At the r²SCAN level, fluorite-type cobalt disilicide (Fm-3m, No. 225) shows a volume of 13 Å³/atom. Measurements on it find a volume of 12.87 Å³/atom (diffraction). At the r2SCAN+rVV10 level, F3NaV (Fddd, No. 70) shows a largest atomic moment of 2.24 μB, a magnetisation of 0.00 T and a lead of parallel spins over the best other order of -45 meV per magnetic atom. At the PBEsol+SOC level, Al2AsSb (P-4m2, No. 115) (-2% equibiaxial strain in (001)) shows an energy relative to the unstrained cell of 6.288 meV/atom and a mean in-plane stress, positive in tension of -1.956 GPa. At the HSE06 level, LiBO2 (I-42d) shows a volume of 7 Å³/atom. Experiment gives LiBO2 (P21/c) a volume of 9.26 Å³/atom (diffraction). According to r2SCANh, K3Mg4Se4Br3 (Amm2) has a volume of 30 Å³/atom. At the HSE06 level, KNOSi (Pca2_1, No. 29) shows a theoretical least direct gap of 5.64 eV. According to r2SCAN+rVV10, SrCdSbP (P4/nmm) has a magnetic moment of 0.0 μB/atom. At the r²SCAN level, monocalcium silicate (Cmcm, No. 63) shows a magnetic moment of 0.0 μB/atom.